Simulation summary

| Crystal | Symmetry | expt. | Method | Result |
|---|---|---|---|---|
| CdS | R3̄m | CdS (P63mc): band gap = 2.42 eV | LDA | calculated smallest direct gap 0.772 eV |
| Ca₃MgRh | C2/m | - | r²SCAN | calculated band gap 0.00 eV |